RuAgBrCl₆ in P1, triclinic / r2SCAN+rVV10 / net moment 0.2 μB/atom
Ru₂SrBa₃O₉ in C2/c, monoclinic / r2SCAN / net moment 0.0 μB/atom
cerium monosilicide in Pnma, orthorhombic / r2SCAN+D4 (remark: in its own antiferromagnetic order) / net moment 0.0 μB/atom; vs measured: saturation moment per atom 0.875 μB (orthorhombic FeB-type, single crystal)
Ir₅VTi₄ in Pmmm, orthorhombic / r2SCAN / net moment 0.0 μB/atom
InZnNS in R3m, rhombohedral / r2SCAN+rVV10 / net moment 0.0 μB/atom
WNbTa₃ in C2/m, monoclinic / r2SCAN / net moment 0.0 μB/atom
Ni₂Nd₃Sb₃O₁₄ in C2, monoclinic / r2SCAN+U (remark: 4f moments left out) / net moment 0.0 μB/atom
Li3Ag2 in P4/mmm / r2SCAN+rVV10 / net moment 0.0 μB/atom
Pu₂CsCl₆ in C2/m, monoclinic / r2SCAN+rVV10 / net moment 1.2 μB/atom
cerium dicarbide, (110) slab, ca. 10 Å thick, outermost cerium exchanged for strontium / PBEsol / net moment 0.1 μB/atom
RhGaLi₄O₆ in C2, monoclinic / r2SCAN / net moment 0.2 μB/atom
CuK₃Cl₅ in Ibam, orthorhombic / r2SCAN+rVV10 / net moment 0.1 μB/atom
PuNaKBr₆ in P-31c, trigonal / r2SCAN+U / net moment 0.4 μB/atom
WFe2Pt9 in P4/mmm / r2SCAN / net moment 0.0 μB/atom
ferrous aluminate in Fd-3m, cubic / AM05 (remark: in its own antiferromagnetic order) / net moment 0.0 μB/atom